## Au6Sn2Sb (C2/m)
r²SCAN results
resistivity times mean free path along worst axis: 18.3 ×10⁻¹⁶ Ω m²

## Rh3Te8 (R-3)
PBEsol+SOC results
superconducting temperature at other mu star (0.10): 0.53 K
superconducting temperature at other mu star (0.16): 0.00 K

## FrBe4As3 (P4/mmm)
r²SCAN results
field gradient Vzz (Fr): -23.2 ×10²¹ V/m²
field gradient's asymmetry (Fr): 0.00
field gradient Vzz (Be): -0.43 ×10²¹ V/m²
field gradient's asymmetry (Be): 0.55
quadrupole coupling size (Be): 0.549 MHz
highest NQR line (Be): 0.288 MHz

## Al11S16 (P-4m2), pH: 7
a Pourbaix diagram (r2SCAN, with tabulated energies of ions and oxides) results
driving force to decompose in water at pH 7 and 1.23 V: 5.91 eV per atom
share of its atoms other than O and H that dissolve or leave as gas at pH 7 and 1.23 V: 59 %

## Y2Pd2Ga3 (C2/m)
r²SCAN results
mean Bader charge (Y): 1.64 e
mean Bader charge (Pd): -1.22 e
mean Bader charge (Ga): -0.28 e

## Sr2ZnSbP (P2_1/m)
r2SCAN+rVV10 results
gap slope with pressure: -47.0 meV/GPa
theoretical gap slope with log volume: 1.75 eV
theoretical least direct gap slope with log volume: 2.27 eV
hydrostatic bulk modulus: 37.2 GPa

## chalcopyrite AgAlSe2, O_Se defect, 1-in-16 replacement
HISS results
theoretical widest gap near the Fermi level: 2.724 eV
theoretical gap between filled and empty levels: 2.724 eV
experiment: undoped AgAlSe2 (chalcopyrite, I-42d): band gap = 2.55 eV

## LaNiRhB2C (I-4m2)
r²SCAN results
plasma frequency: 3.92 eV
rms Fermi velocity: 6.58 ×10⁵ m/s
resistivity times mean free path: 22.0 ×10⁻¹⁶ Ω m²
lowest plasma frequency: 3.74 eV
highest plasma frequency: 4.28 eV
resistivity times mean free path along best axis: 17.6 ×10⁻¹⁶ Ω m²

## K2Fe2Br7 (P-1)
r2SCAN+U+rVV10 shifted to the HSE06 gap results
refractive index at long wavelengths: 1.81
electronic permittivity: 3.28
refractive index at 589 nm: 1.90
birefringence at long wavelengths: 0.015
birefringence at 589 nm: 0.036
onset of direct absorption at 1 per μm: 2.74 eV

## RbOH·H2O (Cmc2_1)
r²SCAN results
energy of formation: -1.29 eV per atom
experiment: RbOH(H2O) (phase not stated): formation enthalpy = -177.8 kcal/mol (298 K)

## SrCuInS3 (P21/m), Sn on In's site
r2SCAN with HSE06 band edges results
zero phonon line (hole capture at charge 0): 0.86 eV
classical barrier to nonradiative capture (hole capture at charge 0): 0.08 eV

## Li3IrO4 (C2/m)
r²SCAN results
mean spins with what they induce (Ir): 2 μB